Calculated properties

Bi₂Te₂Se/SnS₂ vdW heterojunction | r2SCAN+rVV10 with HSE06 band edges | CBO (Bi₂Te₂Se − SnS₂) -0.149 eV
tetragonal Tl₂HgSiSe₄ [I4̄2m] | derived from r2SCAN and from AFQMC on cohesion (with the RPA's size correction) | cohesive energy per unit volume (AFQMC) 0.1094 eV/Å³
rhombohedral PdCoO₂ (0001)/hexagonal LaGa₂ (0001) interface | r2SCAN+rVV10 | work of separation W_sep 5.41 J m-2 | minimum atom–atom distance between film and substrate 2.21 Å | work function difference (PdCoO₂ minus LaGa₂) 4.44 eV
trigonal TaTiN₂ [P321] | DFT-PBEsol | frequency of the lowest Γ-point optical mode (negative values denote imaginary frequencies) 149.5 cm^-1 | ab-plane electron-phonon resistivity at 300 K 39.27 μΩ·cm | c-axis ρe-ph at 300 K 38.05 μΩ·cm | λe-ph 0.363 | electron mean free path (EMFP) at 300 K 6.222 nm
tetragonal Sr₂TiPt₄Ga₃ [P4̄m2] | DFT-r2SCAN | Sr 4d PDOS at EF (states/eV/Sr atom) 0.33 | Ti 3d PDOS at EF (states/eV/Ti atom) 1.19 | Pt 5d PDOS at EF (states/eV/Pt atom) 0.18 | Ga 4s PDOS at EF (states/eV/Ga atom) 0.045 | Ga 4p PDOS at EF (states/eV/Ga atom) 0.37
VAu2 [Immm], at 600 K | DFT-r2SCAN | 100 × F_cubic/F_harmonic at classical thermal displacements 28 | 100 × τ_4ph⁻¹/τ_total⁻¹ for heat-carrying modes 23 | percentage contribution of tunneling to thermal conductivity 2
Ge2P2S6 [Pc] | DFT-r2SCAN | Kurtz–Perry effective second-harmonic generation coefficient dKP 13.0 pm/V | maximum SHG coefficient d for parallel pump and harmonic polarizations 20.7 pm/V | Miller δ 0.086 pm/V
Ga2AlCrSe6 [C2/c] | DFT-r2SCAN | magnetization M 0.00 μB/atom
tetragonal BaMg₁₂ [I4/mmm] | DFT-r2SCAN | resistivity × MFP, worst axis 26.9 ×10⁻¹⁶ Ω m²
Bi(TeO3)F [Pca21] | r2SCAN shifted to the HSE06 gap + spin-orbit coupling | static refractive index n(0) 2.17 | optical dielectric constant 4.69 | real part of the complex refractive index at 589 nm 2.24 | birefringence in the long-wavelength limit 0.085 | birefringence at 589 nm 0.098 | Abbe's number 20
cubic VMn₂Co [Fm3̄m] | DFT-r2SCAN | calculated band gap 0.00 eV
L12 CoPt₃, ε_biax = +1% in the (110) plane | mTASK (remark: doubtful: the run may have ended in a false, metastable or unconverged electronic or spin state) | magnetization M 0.88 μB/atom [experiment: unstrained Co0.25Pt0.75 (Pm-3m): saturation moment per atom 0.61 μB]
trigonal LaGeBO₅ [P3₁] | DFT-r2SCAN | αe 2.53 | electron polaron binding energy Ep 162 meV | m*_pol (electron) 1.1 m₀ | Fröhlich coupling constant α for holes 8.20 | average LO phonon energy 62 meV
Cu2ZnIn2S5 [Cm] | HSE06 + spin-orbit coupling | thermoelectric power of the undoped crystal at 600 K with density-of-states scattering -959 uV/K | thermoelectric power of the undoped crystal at 900 K with density-of-states scattering -643 uV/K
tetragonal Mg₂HfFeRh₄ [P4/mmm] | DFT-r2SCAN | L* 78 | a* (CIELAB colour) 0.00 | b* value -2 | C* 2
triclinic NiVF₆ [P1̄] | r2SCAN+U | mean on-site force constant Φii of Ni 220 N/m | mean on-site force constant Φii of V 536 N/m | mean on-site force constant Φii of F 141 N/m